Computed values

GGA-PBE run on cristobalite-type AlPO4 in I-4, No. 82 finished: formation energy = -2.6 eV/atom [measured: AlPO4 (phase not stated): formation enthalpy -1733 kJ/mol, or -2.994 eV/atom (298 K)]
PET-OMat-S+D3(BJ) (machine-learned potential) run on B1 NaF, -3% [110] uniaxial strain finished: volume = 12 Å³/atom [measured: unstrained NaF (Fm-3m): volume 12.44 Å³/atom (303 K, diffraction)]
PBE0 run on CdZn3S4 in Pm, No. 6, -1.6% biaxial strain parallel to (100) finished: calculated band gap = 3.4 eV [measured: Cd0.25Zn0.75S (alloy, P63mc): band gap 3.2 eV (film, optical absorption)]
r²SCAN run on Si: the Si(001) surface with 1 As, 2 B and 2 H added, structure b813aa finished: energy from the start = -1.27 eV
r²SCAN run on Li2AlZn in F-43m, 1 + 1 superlattice finished: bulk modulus = 49 GPa
GGA-PBEsol run on wurtzite AlN in P63mc finished: calculated band gap = 4.1 eV [measured: band gap 6.2 eV (wurtzite, 300 K, direct)]
LDA run on Ti2CuGa in I4/mmm, No. 139, constrained to the Ti2CuAl lattice finished: density of states within about 0.2 eV of the Fermi level = 1.158 states/eV per atom, mean Fermi velocity = 3.404 10⁵ m/s, largest spin moment on one atom = 0.000 μB
r2SCAN+rVV10 run on Nb10O23I4 in Cmm2, No. 35 finished: formation energy = -2.6 eV/atom
HSE run on Cs2GeF6 in Fm-3m finished: calculated least direct gap = 8.62 eV, density = 3.95 g/cm³ [measured: density 4.1 g/cm³ (298 K)]
r2SCAN+rVV10 run on Tl2BeSiTe4 in I-42m, No. 121 (remark: without LO-TO splitting) finished: highest zone-center phonon = 432 cm-1
rev-vdW-DF2 run on GeTiO3 in R-3, sheet, 2 layers finished: cleavage energy = 0.2 J/m2
GGA-PBE run on Pr2Zn3 in Immm, No. 71 (remark: 4f moments left out) finished: magnetic moment = 0.0 μB/atom
r2SCAN+rVV10 run on (10-11) CuMo2N3 surface in P-6m2, No. 187 finished: surface energy = 2.4 J/m2
GGA-PBE run on SiO2 in P6222, +1% uniaxial strain along [0001] (remark: doubtful) finished: hole mass (harmonic mean over directions) = 2.698 m_e
HSE run on Ag5SbS4 in Cmc21, No. 36 finished: calculated band gap = 1.6 eV [measured: band gap 1.62 eV (stephanite, powder, diffuse reflectance spectroscopy)]
GGA-PBE run on Tl2CdBrCl3 in Ama2 finished: density = 4.70 g/cm³, energy above competing phases = 14 meV/atom, cohesive energy = 2.53 eV/atom
r²SCAN run on Eu3SbN in Pm-3m, No. 221 finished: density = 7.79 g/cm³, cohesive energy = 4.01 eV/atom, states at Fermi level = 0.60 per eV per atom
r²SCAN run on LaGdO3 in P21/c, No. 14 finished: density = 7.46 g/cm³, energy above competing phases = 27 meV/atom, cohesive energy = 6.97 eV/atom
r2SCAN+rVV10 run on Sc2BiAs in R-3m finished: volume = 23 Å³/atom
r²SCAN run on HfMnCo2H in Immm finished: volume = 12 Å³/atom
PBE+D4 run on In3GaSe3S in Cm, No. 8 finished: calculated smallest direct gap = 0.506 eV
r²SCAN run on LaSiP3 in P21, No. 4 finished: formation energy = -0.9 eV/atom
PBE+U run on CrVO3F in Amm2, No. 38 finished: magnetic moment = 0.7 μB/atom
r2SCAN+U+rVV10 run on CdMnCl4 in Fdd2 finished: magnetic moment = 0.0 μB/atom
GGA-PBEsol run on TiS in P4/nmm, No. 129 finished: elastic Debye temperature = 461.1 K
r2SCAN+U+rVV10 run on TlFeCl4 in P21/m finished: density = 4.01 g/cm³
GGA-PBE run on Na2MnAsCl in P4/nmm finished: formation energy = -1.0 eV/atom
r2SCAN+D4 run on ZnSiN2 in R3m finished: electron effective mass = 0.26 m_e
GGA-PBE run on AuCuSn2 in P-3m1, No. 164 finished: lattice constant a = 4.310 Å, lattice constant c = 5.335 Å, density = 9.635 g/cm³, mean distance to the nearest neighbour = 2.719 Å, shortest distance between two atoms = 2.667 Å [measured: a = 4.26, c = 5.269 Å (single crystal, X-ray diffraction)]
GGA-PBEsol run on wurtzite InN, -1.6% biaxial strain parallel to (0001) finished: elastic constant C44 = 44.38 GPa, energy relative to the unstrained cell = 6.465 meV/atom, mean in-plane stress, positive in tension = -4.207 GPa, Poisson's ratio (Hill average) = 0.340, longitudinal speed of sound in a polycrystal = 5.574 km/s, transverse speed of sound in a polycrystal = 2.744 km/s [measured: InN (P63mc): C44 55 GPa (film, grazing-incidence inelastic x-ray scattering)]
r²SCAN run on BaNb2O5 in Pmma, No. 51 finished: energy above competing phases = 43 meV/atom, states at Fermi level = 0.25 per eV per atom
GGA-PBEsol run on Al4Sb3As in R3m, No. 160 (remark: without LO-TO splitting) finished: highest zone-center phonon = 353 cm-1